DFT results

r2SCAN predicts that monoclinic BaErAgS3 (C2/m, #12) has a maximum polar-mode LO frequency ωLO of 297 cm⁻¹.
r2SCAN gives the (111) surface of Rh2TaGa (Fm-3m) an electron work function of 5.04 eV.
r2SCAN gives monoclinic Ca2RhIrO6 (C2/m, #12) a net magnetic moment μ of 0.20 μ_B/atom.
In the lab, unstrained PtAl2 (Fm-3m) shows a volume of 17.20 Å³/atom (diffraction). MS1 gives fluorite-type PtAl2 (Fm-3m, #225) (+1.2% strain applied along the [111] axis) a volume per atom of 17.2 Å3/atom.